First-principles data

Task: estimate the MS-PBEl result for a Bi-for-Ni substitution (BiNi) in cubic Ni₃Si in Pm3̄m (site fraction 1/24).
Answer: density of states within about 0.4 eV of the Fermi level 0.605 states/eV per atom

Q: What does DFT-PBEsol give for a Zn-for-Pd substitution (ZnPd) (12-fold site) in tetragonal Pd₅InGe in P4/mmm (site fraction 1/20)?
A: The density of states within about 0.4 eV of the Fermi level is 0.248 states/eV per atom.

Task: estimate the DFT (r2SCAN) result for tetragonal CrPt₃ in I4/mmm (FM spin arrangement).
Answer: density of states within about 0.4 eV of the Fermi level 1.089 states/eV per atom, spin polarisation near the Fermi level 44.80 % and largest spin moment on one atom 3.065 μB
Experimentally, CrPt3 (Pm-3m) has an ordered moment of 2.88 μB (for Cr, polarized neutron diffraction).

Q: What does BEEF-vdW give for monoclinic BaNb₃O₈ in P2₁/m (lattice fixed to that of BaV₃O₈)?
A: The density of states within about 0.4 eV of the Fermi level is 0.284 states/eV per atom.

Q: What does hybrid DFT (HSE06) give for trigonal HfNb₂C₃ in P3̄m1?
A: The density of states within about 0.4 eV of the Fermi level is 0.225 states/eV per atom.

Q: What does optB88-vdW give for a Pt-for-Pd substitution (PtPd) (next to 2 Cu, 3 In and 7 Pd) in monoclinic Pd₄CuIn in C2/m (site fraction 1/24)?
A: The density of states within about 0.4 eV of the Fermi level is 0.530 states/eV per atom.

Q: What does TM give for a neutral Pd vacancy (next to 5 Pd, 8 Zn and 1 Zr) in ZrPd4Zn5 in P4/mmm (40-atom cell)?
A: The density of states within about 0.4 eV of the Fermi level is 0.454 states/eV per atom.

Q: What does DFT (LDA) give for La3Te4 in I-43d (+2% uniaxial strain along [110]) (remark: doubtful: the result may owe much to the strain of another method's geometry)?
A: The density of states within about 0.4 eV of the Fermi level is 0.829 states/eV per atom.